Computed values

With r2SCAN, we obtain for Cu2 Ni2 Rh1 (space group C2/m) a Ni 3d projected DOS at the Fermi level (states/eV per Ni atom) of 1.25, a Rh 4d projected DOS at the Fermi level (states/eV per Rh atom) of 1.30 and a Cu 3d projected DOS at the Fermi level (states/eV per Cu atom) of 0.27.

With r2SCAN, we obtain for Mg2Ni3Si Laves phase a closest Ni–Si contact distance of 2.32 Å and a closest Mg–Ni contact distance of 2.69 Å.

Calculations on Sc2CSe (space group R-3m) with r2SCAN yield a plasma frequency ωp of 1.23 eV, a root-mean-square Fermi velocity of 4.31 ×10⁵ m/s, a bulk resistivity × electron mean free path of 143 ×10⁻¹⁶ Ω m², a lowest plasma frequency ωp of 1.06 eV, a largest principal plasma frequency of 1.31 eV and a resistivity scaling figure of merit ρλ for the best axis of 130 ×10⁻¹⁶ Ω m².

Calculations on Nb8Co2PdSb4 (space group I-42m) with PBE yield a maximum local spin moment of 0.000 μB.

Calculations on a boron monovacancy (V_B) in B6 O13 Zn4 (space group I-43m) with HSE06 (remark: further charges may be stable) yield a transition level ε(+/0) measured from the VBM of 2.10 eV, a transition level ε(+/0) measured down from the CBM of 3.38 eV and a transition level ε(0/−) measured down from the CBM of 2.80 eV.

With r2SCAN, we obtain for Ca1 F48 Mg7 Pb1 Si7(10-11) surface (space group R3) (remark: perhaps lowered by a distortion) an E_surf of 1.08 J/m².

Calculations on the (101) surface of V8Mo (space group I4/mmm) (11.3 Å film) with N12 yield a work function Φ of 3.54 eV.

With r2SCAN, we obtain for N8 Sn1 Zr5 (space group F-43m) a Poisson's ratio (Voigt–Reuss–Hill average) of 0.298, an isotropic aggregate VP of 7.530 km/s, a speed of sound (shear waves, polycrystal) of 4.040 km/s and an elastic Debye temperature θD of 562.9 K.

With r2SCAN, we obtain for Ba1 Pd1 Si1 Zn2 (space group I4mm) a lowest optical phonon frequency at Γ (imaginary shown as negative) of 78.69 cm⁻¹.

With r2SCAN+U, we obtain for Cu1 Ni2 O3 (space group C2/c) a net magnetic moment μ of 0.00 μ_B/atom.

Calculations on Am1 F7 Pb1 (space group P21) with r2SCAN yield a lead 6s occupation number per atom of 0.8, a centre of gravity of the occupied Pb 6s states with respect to the top of the valence band of -9.25 eV, a lead 6p occupation number per atom of 0.6, a centre of gravity of the occupied Pb 6p states with respect to the top of the valence band of -6.15 eV, an americium 6d occupation number per atom of 0.9 and a centre of gravity of the occupied Am 6d states with respect to the top of the valence band of -5.22 eV.

Calculations on the (10-2) surface of ZrTi3CrMn3Fe4 (space group Pm) with r2SCAN yield an E_surf of 2.36 J/m².

Calculations on a neutral cobalt monovacancy (V_Co) in Al4 Co1 Fe2 (space group I4/mmm) with r2SCAN yield a change in total cell magnetization due to one vacancy of 1.72 μB.

Calculations on P2 Re4 Th1 (space group Cmmm) with r2SCAN yield a real part of the dielectric function at 633 nm of 26 and an imaginary permittivity ε″ at 633 nm of 21.

Calculations on Ga1 Te1 (space group R-3m) with r2SCAN+rVV10 yield a volume per atom of 30.4 A^3/atom. Experimentally, Ga1 Te1 (C2/m) has a volume of 29.94 Å³/atom (diffraction).

Calculations on Pmmn Cu3Ge(100) on P6/mmm MgB2(0001) with r2SCAN+rVV10 yield a work of interfacial separation of 3.30 J/m², a minimum interfacial distance of 2.06 Å and a Φ(Cu3Ge) − Φ(MgB2) of -1.08 eV.

Calculations on Au1 Ir1 Ti1 (space group C2/m) with r2SCAN yield an abs. cross section per particle volume (small sphere in water, 400–700 nm) of 9.8 μm²/μm³ and an abs. cross section per particle volume (small sphere in water, 700–1350 nm) of 3.7 μm²/μm³.

With r2SCAN+U, we obtain for BaNbV2O8 (space group P-3m1) a Nb NQCC (absolute value) of 9.48 MHz, a maximum niobium nuclear quadrupole resonance (NQR) frequency of 1.58 MHz, a Vzz at the V nucleus of -0.26 ×10²¹ V/m², a (Vxx − Vyy)/Vzz at the V site of 0.00, a V NQCC (absolute value) of 0.322 MHz and a maximum vanadium nuclear quadrupole resonance (NQR) frequency of 0.069 MHz.

With r2SCAN, we obtain for Ag2 Ba6 Ir1 Pt1 (space group R3) a volume per atom of 41.9 A^3/atom.

Calculations on Co4 Ga5 Ir1 (space group P4/mmm) with r2SCAN yield a stiffness matrix element C11 of 282 GPa, a stiffness matrix element C12 of 152 GPa, a stiffness matrix element C13 of 146 GPa, a stiffness matrix element C33 of 324 GPa, a stiffness matrix element C44 of 111 GPa and a stiffness matrix element C66 of 117 GPa.

Calculations on Sr2PdAl4Si3 (space group P-4m2) with r2SCAN yield a Bader volume averaged over Sr sites of 18.6 Å³, a Bader volume averaged over Pd sites of 27.8 Å³, a Bader volume averaged over Al sites of 10.1 Å³ and a Bader volume averaged over Si sites of 31.8 Å³.

With r2SCAN+rVV10, we obtain for I5 Pt1 Tl2 (space group Fmmm) a mean Bader charge on thallium atoms of 0.57 e, a mean Bader charge on platinum atoms of 0.08 e and a mean Bader charge on iodine atoms of -0.24 e.

With HSE06, we obtain for a magnesium atom occupying a copper lattice site (Mg_Cu) in stannite CuZn2GaS4 a transition level ε(+/0) measured from the VBM of 2.60 eV and a transition level ε(+/0) measured down from the CBM of 0.03 eV.

With optPBE-vdW, we obtain for Ti3Zn2Cd (space group Cmmm) a net magnetic moment μ of 0.34 μ_B/atom.